Computed values

With PBE, we obtain for ZnSb2O6 (P42/mnm) a volume of 11.8 Å³ per atom. In the lab, ZnSb2O6 (P42/mnm) shows a volume of 11.19 Å³/atom (diffraction).
Calculations on a 2D sheet of MgSbSe3 (R-3) (2 monolayers) with PET-MAD-S 1.6+D3(BJ) (machine-learned potential) yield a cleavage energy of 0.34 J/m².
Calculations on Sr3Au (R-3) with r2SCAN yield a magnetic moment of 0.09 μB per atom.
Calculations on ZnSrSbF (P4/nmm) with PBEsol yield a bulk modulus of 51 GPa.
With PBEsol+D3(BJ), we obtain for NaO3Cl (P21/m) (remark: doubtful: it includes the strain energy of another functional's geometry) a formation energy of -0.79 eV per atom. In experiments on NaO3Cl (P213), the formation enthalpy is -83.6 kcal/mol (291 K).
With SCAN, we obtain for the (100) facet of In3PAsSb (Imm2) (film thickness 8.9 Å) a surface electron affinity of 4.04 eV.
With r2SCAN, we obtain for NbCoGa5 (P4/mmm) a formation energy of -0.21 eV per atom.
With r²SCAN+rVV10, we obtain for Cs2CdI2Br2 (Ama2) a formation energy of -1.49 eV per atom.